formula, symmetry, case, method, result, measured
delafossite CuCrO₂, -, -, "harmonic phonons in HSE06 (as a correction to r²SCAN's, with PBEsol+U's Born charges)", "vibrational entropy at 298 K by HSE06 73.2 J/(mol K); harmonic heat capacity at 298 K by HSE06 73.6 J/(mol K); ratio of the lowest phonon gap's upper edge to its lower (1 if there is no gap) by HSE06 1; most imaginary phonon (negative, or 0 if there is none) by HSE06 0 cm⁻¹; mean phonon frequency by HSE06 381 cm⁻¹; zero-point energy by HSE06 70.8 meV per atom", "heat capacity 76.52 J/(mol K) (powder, 298.15 K, DSC and drop calorimetry)"
TbRh2B2C, I4/mmm, -, r²SCAN, energy above hull 0.0 meV/atom; states at Fermi level 0.33 per eV per atom; unenhanced Sommerfeld coefficient 4.68 mJ/(mol K²); density 8.99 g/cm³, -
FeTe₃, No. 11, lattice parameters set to TiTe₃ values, PBEsol+DMFT, electronic heat capacity coefficient γ 12.092 mJ/(mol K²), -
Bi₂Ta₆O₁₉, No. 193, -, r²SCAN, energy above hull 37 meV/atom; cohesive energy 6.59 eV/atom; states at Fermi level 0.011 per eV per atom; unenhanced Sommerfeld coefficient 0.8 mJ/(mol K²); density 8.65 g/cm³; formation energy with spin-orbit coupling -2.609 eV/atom, -
Tb₃Ni₆Ga₂, No. 229, -, r²SCAN, energy above hull 0.0 meV/atom; states at Fermi level 0.69 per eV per atom; unenhanced Sommerfeld coefficient 18.0 mJ/(mol K²); density 9.31 g/cm³, -
MgNiPdAl, F-43m, -, r²SCAN, energy above hull 111 meV/atom; cohesive energy 4.10 eV/atom; states at Fermi level 0.45 per eV per atom; unenhanced Sommerfeld coefficient 4.28 mJ/(mol K²); density 6.53 g/cm³, -
BaAl₄As₂O₁₂, No. 87, -, r²SCAN, isochoric heat capacity (50 K) 25 J/(mol K); isochoric heat capacity (100 K) 80 J/(mol K); isochoric heat capacity (200 K) 218 J/(mol K); isochoric heat capacity (298 K) 314 J/(mol K); isochoric heat capacity (600 K) 422 J/(mol K); isochoric heat capacity (1000 K) 454 J/(mol K), -
eta-carbide Mo₄Co₂C, -, -, r²SCAN, vibrational entropy (50 K) 9.8 J/(mol K); vibrational entropy (100 K) 49.7 J/(mol K); vibrational entropy (200 K) 126.7 J/(mol K); vibrational entropy (298 K) 184.1 J/(mol K); vibrational entropy (600 K) 296.8 J/(mol K); vibrational entropy (1000 K) 383.6 J/(mol K), -
Ba2CuO3, Immm, "+1.5% biaxial strain in the (001) plane, other dimensions held", PBEsol+DMFT, electronic heat capacity coefficient γ 1.956 mJ/(mol K²), -
Zr₅Si₄, No. 92, -, "r²SCAN, harmonic", "vibrational entropy at 298 K by r2SCAN 231.3 J/(mol K); highest phonon at Γ without the LO shift by r2SCAN 401 cm⁻¹; most imaginary phonon (negative, or 0 if there is none) by r2SCAN 0 cm⁻¹; lowest optical phonon at Γ (negative if imaginary) by r2SCAN 85 cm⁻¹; mean phonon frequency by r2SCAN 232 cm⁻¹; zero-point energy by r2SCAN 43.2 meV per atom", -
HfTiMnIn, No. 99, -, r²SCAN, cohesive energy 4.35 eV/atom; states at Fermi level 0.55 per eV per atom; unenhanced Sommerfeld coefficient 5.12 mJ/(mol K²); density 9.07 g/cm³; formation energy with spin-orbit coupling -0.182 eV/atom, -
HfZr₂Au, No. 123, -, r²SCAN, energy above hull 36 meV/atom; cohesive energy 5.62 eV/atom; states at Fermi level 0.68 per eV per atom; unenhanced Sommerfeld coefficient 6.40 mJ/(mol K²); density 10.88 g/cm³; formation energy with spin-orbit coupling -0.346 eV/atom, -